Simulation summary

| Formula | Space group | System | Functional | Remark | Result | experiment |
|---|---|---|---|---|---|---|
| Mo1 Ti2 | I4/mmm, No. 139 | - | DFT (r2SCAN) | - | energy above the convex hull 47 meV/atom; energy of cohesion 5.04 eV per atom; electronic DOS g(EF) 1.22 per eV per atom; band value of the electronic specific heat coefficient 8.61 mJ/(mol K²); ρ 6.42 g cm⁻³ | - |
| Al3 Ta1 Ti2 | Cmmm, No. 65 | - | PBEsol+DMFT | - | Sommerfeld coefficient 10.314 mJ/(mol K²) | - |
| Ba1 Cu4 O17 P4 Ti1 | P4212, No. 90 | - | DFT (r2SCAN) | - | molar heat capacity at constant volume at 50 K 78 J/(mol K); molar heat capacity at constant volume at 100 K 192 J/(mol K); molar heat capacity at constant volume at 200 K 354 J/(mol K); molar heat capacity at constant volume at 298 K 451 J/(mol K); molar heat capacity at constant volume at 600 K 589 J/(mol K); molar heat capacity at constant volume at 1000 K 640 J/(mol K) | - |
| Al2 Co1 Ni1 Ti1 | Pm, No. 6 | 1 + 1 superlattice | PBEsol+DMFT | - | Sommerfeld coefficient 19.210 mJ/(mol K²) | - |
| Co1 Mg14 O16 V1 | Pmmm, No. 47 | - | r2SCAN+U | - | molar heat capacity at constant volume at 50 K 19 J/(mol K); molar heat capacity at constant volume at 100 K 141 J/(mol K); molar heat capacity at constant volume at 200 K 438 J/(mol K); molar heat capacity at constant volume at 298 K 595 J/(mol K); molar heat capacity at constant volume at 600 K 739 J/(mol K); molar heat capacity at constant volume at 1000 K 774 J/(mol K) | - |
| MoSiO2 | P3m1 | - | PBEsol+DMFT | - | Sommerfeld coefficient 3.240 mJ/(mol K²) | - |
| S4 Sc2 Sr1 | Pnma, No. 62 | - | DFT (r2SCAN) | - | average atomic volume at room temperature 21.97 Å³ per atom; theoretical density at a temperature of 300 K 3.30 g cm⁻³; static bulk modulus 75 GPa; bulk modulus B at 0 K 74 GPa; bulk modulus B at room temperature 72 GPa; isobaric heat capacity at room temperature 161.7 J/(mol K) | volume 21.44 Å³/atom (diffraction) |
| Co7Ni | Fm-3m | - | PBEsol+DMFT | - | Sommerfeld coefficient 138.16 mJ/(mol K²) | - |
| Ag3 Ni2 O6 Pt1 | C2/m, No. 12 | (010) surface plane, 4.5 Å film | PBEsol+DMFT | - | Sommerfeld coefficient 29.83 mJ/(mol K²) | - |
| Fe1 Nb2 Se6 | C2/m, No. 12 | - | r2SCAN+rVV10 | - | energy above the convex hull 39 meV/atom; energy of cohesion 4.60 eV per atom; electronic DOS g(EF) 0.16 per eV per atom; band value of the electronic specific heat coefficient 3.42 mJ/(mol K²); ρ 6.01 g cm⁻³ | - |
| Al4 Ir1 Np1 Si2 | P4/mmm, No. 123 | - | DFT (r2SCAN) | - | energy above the convex hull 0.0 meV/atom; energy of cohesion 5.02 eV per atom; electronic DOS g(EF) 0.28 per eV per atom; band value of the electronic specific heat coefficient 5.28 mJ/(mol K²); ρ 7.00 g cm⁻³; SOC-corrected formation energy -0.595 eV per atom | - |
| Al4 Fe1 Ge2 Sc2 | I4/mmm, No. 139 | - | PBEsol+DMFT | - | Sommerfeld coefficient 10.458 mJ/(mol K²) | - |
| Ca1 Pd1 Zn1 | C2/m, No. 12 | - | DFT (r2SCAN) | - | energy above the convex hull 43 meV/atom; energy of cohesion 3.15 eV per atom; electronic DOS g(EF) 0.40 per eV per atom; band value of the electronic specific heat coefficient 2.82 mJ/(mol K²); ρ 5.81 g cm⁻³ | - |
| tetragonal magnesium cobalt hydride (Mg2CoH5) | - | - | DFT (r2SCAN) | - | molar heat capacity at constant volume at 50 K 9.6 J/(mol K); molar heat capacity at constant volume at 100 K 39.2 J/(mol K); molar heat capacity at constant volume at 200 K 77.6 J/(mol K); molar heat capacity at constant volume at 298 K 101.6 J/(mol K); molar heat capacity at constant volume at 600 K 146.4 J/(mol K); molar heat capacity at constant volume at 1000 K 172.8 J/(mol K) | - |
| Fe1 Mn2 | C2/m, No. 12 | - | PBEsol+DMFT | - | Sommerfeld coefficient 11.826 mJ/(mol K²) | - |
| Ti2Bi | I4/mmm | - | DFT (r2SCAN) | - | energy above the convex hull 0.0 meV/atom; energy of cohesion 4.13 eV per atom; electronic DOS g(EF) 0.49 per eV per atom; band value of the electronic specific heat coefficient 3.48 mJ/(mol K²); ρ 7.83 g cm⁻³; SOC-corrected formation energy -0.215 eV per atom | - |
| Hf3 Te1 | I-4, No. 82 | - | DFT (r2SCAN) | - | energy above the convex hull 41 meV/atom; energy of cohesion 5.73 eV per atom; electronic DOS g(EF) 0.58 per eV per atom; band value of the electronic specific heat coefficient 5.48 mJ/(mol K²); ρ 12.51 g cm⁻³; SOC-corrected formation energy -0.393 eV per atom | - |
| La4Co2Zn3 | P2/m | - | DFT (r2SCAN) | - | energy above the convex hull 60 meV/atom; energy of cohesion 3.47 eV per atom; electronic DOS g(EF) 0.72 per eV per atom; band value of the electronic specific heat coefficient 15.30 mJ/(mol K²); ρ 6.81 g cm⁻³ | - |
| pyrite-type palladium diselenide (PdSe2) | - | - | DFT-PBEsol | doubtful: the result may have an error that comes from the set-up or the analysis | isobaric heat capacity at room temperature 72.45 J/(mol K); third-law entropy at 298.15 K 114.18 J/(mol K) | - |
| Al6 Cu1 Ti1 | P4/mmm, No. 123 | - | PBEsol+DMFT | - | Sommerfeld coefficient 11.192 mJ/(mol K²) | - |
| Ga3 N4 Ti1 | Pm-3m, No. 221 | - | DFT (r2SCAN) | - | average linear thermal expansion coefficient at room temperature 11.28 10⁻⁶/K; macroscopic Grüneisen parameter at room temperature 2.265; isobaric heat capacity at room temperature 164.24 J/(mol K); third-law entropy at 298.15 K 156.08 J/(mol K) | - |
| Pt3 Rh1 | Pm-3m, No. 221 | at 4 GPa | PBEsol+DMFT | - | Sommerfeld coefficient 20.056 mJ/(mol K²) | - |
| Ge1 Ni1 Zr1 | Pnma, No. 62 | (100) surface plane, 6.5 Å film | PBEsol+DMFT | - | Sommerfeld coefficient 3.270 mJ/(mol K²) | - |
| melt-quenched amorphous 75SiO2-13.1La2O3-11.9B2O3 (mol%) | - | - | r2SCAN+rVV10 | a learned potential made the glass | phonon entropy at room temperature 1.97 k_B per atom; E_ZPE 98.5 meV/atom | - |